Calculated properties

MnNiIrGa (#119) was studied in r²SCAN, where its 400–700 nm absorption cross section per volume of a sphere in water in the small-particle limit equals 12 μm²/μm³ and its 700–1350 nm absorption cross section per volume of a sphere in water in the small-particle limit equals 3.1 μm²/μm³.

Within r²SCAN, CrAu14Al (#38) is found to have a mean atoms-in-molecules (AIM) charge on Cr of 1.02 e, a mean atoms-in-molecules (AIM) charge on Au of -0.21 e and a mean atoms-in-molecules (AIM) charge on Al of 1.97 e.

Within PBEsol+DMFT, a neutral Pd vacancy (11-fold site) in MnPd5Si (P4/mmm) (28-atom cell) is found to have a largest long-lived d-shell local moment in the paramagnetic state of 4.198 μB and an instantaneous d-shell moment (maximum over sites) of 4.268 μB.

Within r²SCAN, Sc3Fe (Immm) is found to have a resistivity × MFP, worst axis of 48.7 ×10⁻¹⁶ Ω m².

Within r²SCAN+rVV10, C3H12Li2N6O7S (#15) is found to have a b-axis hole mass mh,b of 3.5 m_0, a hole effective mass along a direction 25° from [101] of 10 m_0 and a hole effective mass along a direction 18° from [10−1] of 25 m_0.

Within HSE, cubic EuF2 is found to have a computed band-gap energy of 2.45 eV.

RuRhInSn (#47) was studied in r²SCAN, where its ε1 at 633 nm equals 2.5 and its optical dielectric constant (imaginary part, 633 nm) equals 19.

Within r²SCAN+SOC, Sn2SeS3 (#8) (remark: The undoped crystal's own electrons and holes change the coefficient by 10 μV/K or more up to 10¹⁸ per cm³ at 900 K, and the second set's often at heavier doping and lower temperature too. Those values hang on the gap, and on giving electrons and holes the same relaxation time. r2SCAN usually makes a gap too narrow. HSE06 gives these bands a gap of 1.79 eV) is found to have an undoped Seebeck coefficient at 900 K of -454 μV K⁻¹.

SnTa2O6 (#12) was studied in r²SCAN+SOC, where its spin-orbit-induced spin splitting in the valence band equals 0.00 meV, its valence-band spin-splitting coefficient α equals 0.00 eV Å, its conduction-band spin splitting Δc equals 0.00 meV and its k-linear conduction-band spin-splitting coefficient equals 0.00 eV Å.

TlAgS (P-6m2) was studied in MACE-MPA-0 (machine-learned potential), where its lowest Γ-point phonon frequency excluding acoustic modes (imaginary reported as negative) equals 30.17 cm-1.

Within r²SCAN+rVV10, Ga4TeSe3 (#186) (at T = 600 K) is found to have an a-axis lattice thermal conductivity of 8.0 W/mK, a b-direction phonon thermal conductivity kph of 8.0 W/mK and a κph ∥ c of 0.41 W/mK.

Within GGA-PBEsol, 3R-AgAlO2 (-0.8% isotropic strain within the (0001) plane) (remark: without LO-TO splitting) is found to have a highest-frequency Γ mode without LO–TO splitting of 701 cm-1. As measured, unstrained AgAlO2 (3-layer polytype, R-3m) has a highest zone-centre phonon of 711 cm⁻¹ (powder, Raman).